Formula; Symmetry; System; Theory; Remark; Result; measured
Co₂TcO₄; Imm2, no. 44; -; r2SCAN+U; -; ρ 6.05 g/cc; -
TcIr3PtBe3; Amm2; -; DFT-r2SCAN; -; E_f -0.40 eV atom⁻¹; -
CdZnS₂; Ima2, no. 46; -3% biaxial strain in the (100) plane; r2SCAN+rVV10; -; hole effective mass m_h* harmonically averaged over directions 0.428 m_e; -
NaNiIO₆; P312, no. 149; -; the RPA on the volume (on PBEsol's orbitals); -; V_0 (RPA) 12.25 Å³/atom; -
CaMgAsBr; Pmm2, no. 25; -; DFT-PBE; doubtful: differences from other cells or methods may come from unequal k-meshes, smearings or other settings; low-frequency dielectric constant 10.8; -
Li₂ZnSiS₄; Pmn2₁, no. 31; -; DFT-r2SCAN; -; "ρ 2.53 g/cc; E_compound − E_competing phases 11 meV atom⁻¹; cohesion energy 3.81 eV atom⁻¹"; -
NaFeCl₄ (sodium tetrachloroferrate); P2₁/c, no. 14; -; r2SCAN+U+rVV10; -; ρ 2.69 g/cc; -
Ge2(CN2)N2; Pc; -; DFT-r2SCAN; -; E_f 0.01 eV atom⁻¹; -
GeNb2O7; C2/c; temperature: 1600; PET-MAD, by classical dynamics; -; mean linear thermal expansion coefficient from 300 to 1600 K by molecular dynamics with a universal interatomic potential 11.4 ppm/°C; -
Cs₂AgTaS₄; Fddd, no. 70; -; DFT-PBE; -; cell volume per atom 34.6 Å³/atom; volume = 32.40 Å³/atom (diffraction)
LaB₂; P6/mmm, no. 191; -; DFT-PBEsol; -; cell volume per atom 13.3 Å³/atom; -
alpha-cuprous aluminum tetrachloride; -; -; DFT-PBE; -; calculated E_g^dir 2.56 eV; optical gap = 4.3 eV (powder, diffuse reflectance edge)
CaAl₂Se₄; I4̄, no. 82; -; PET-OMAD-S+D3(BJ) (machine-learned potential); -; E_f -1.11 eV atom⁻¹; -
KGdSc₄S₆; P3̄m1, no. 164; -; DFT-r2SCAN; -; cell volume per atom 20.1 Å³/atom; -
Ca3NSb; Pm-3m; +1.6% uniaxial strain along [001], other dimensions held; DFT (LDA); -; "energy relative to the unstrained structure 2.292 meV atom⁻¹; stress along the uniaxial loading direction (positive for tension) 2.228 GPa"; -
Hg₃RhSe₂F₅; C2/m, no. 12; -; r2SCAN+D4; -; E_f -1.22 eV atom⁻¹; -